Computed values

r²SCAN with the gap of HSE06, with independent particles run on copper(II) metavanadate (CuV2O6) (space group P-1) finished: imaginary refractive index k of the film at 193 nm = 1.20, thin-film refractive index (n) at λ = 193 nm = 2.32
DFT (PBEsol) run on Ga2ZnSeTe3 (space group P1), P1 site ordering, fraction of unlike pairs = 42% finished: formation enthalpy = -0.39 eV/atom
r²SCAN+rVV10 run on alpha-divanadium pentoxide (space group Pmmn) finished: directionally averaged linear thermal expansion coefficient α_L at 100 K = 8.9 ×10⁻⁶ K⁻¹, directionally averaged linear thermal expansion coefficient α_L at 200 K = 11.8 ×10⁻⁶ K⁻¹, directionally averaged linear thermal expansion coefficient α_L at room temperature = 12.8 ×10⁻⁶ K⁻¹, directionally averaged linear thermal expansion coefficient α_L at 400 K = 13.2 ×10⁻⁶ K⁻¹ [experimental value: linear thermal expansion coefficient = 17.2 10⁻⁶/K (303 to 902 K, X-ray powder diffraction)]
r²SCAN+rVV10 run on P63/mmc Nb2GaC(0001) on R-3m RbErS2(0001) (remark: this method failed a lab check: work of separation) finished: interfacial work of separation = 0.366 J/m^2
r²SCAN+rVV10 run on Ba2SeF2 (space group I4/mmm), absolute temperature 300 K finished: a-axis lattice thermal conductivity of a single 100 nm grain = 3.7 W/(m K), intragrain lattice thermal conductivity along b for a grain size of 100 nm = 3.7 W/(m K), κ_L along c in a single 100 nm grain = 1.6 W/(m K)
WC run on Mg2CdHgTe4 (space group I-4), +3% biaxial strain in the (001) plane finished: electron effective mass = 0.10 mₑ
DFT (r2SCAN) run on AlCoMnSi (space group Pmmm) finished: calculated electronic band gap = 0.00 eV
r²SCAN+rVV10 run on I4/mcm CuAl2(110) on Pbcm PbO(100) (remark: this method failed a lab check: work of separation) finished: interfacial work of separation = 0.64 J/m^2